Simulation summary

Crystal; Symmetry; System; Method; Pourbaix decomposition energy at pH 7 and 1.23 V [eV/atom]; Proportion of atoms other than O and H forming aqueous or gaseous species at 1.23 V and pH 7 [%]; Volume of O-bearing solid corrosion products normalized to the volume of material consumed (pH 7, 1.23 V)
MnV2O7; Cc; pH: 7; a Pourbaix diagram (r²SCAN+U, with tabulated energies of ions and oxides); 0.09; 67; 0.2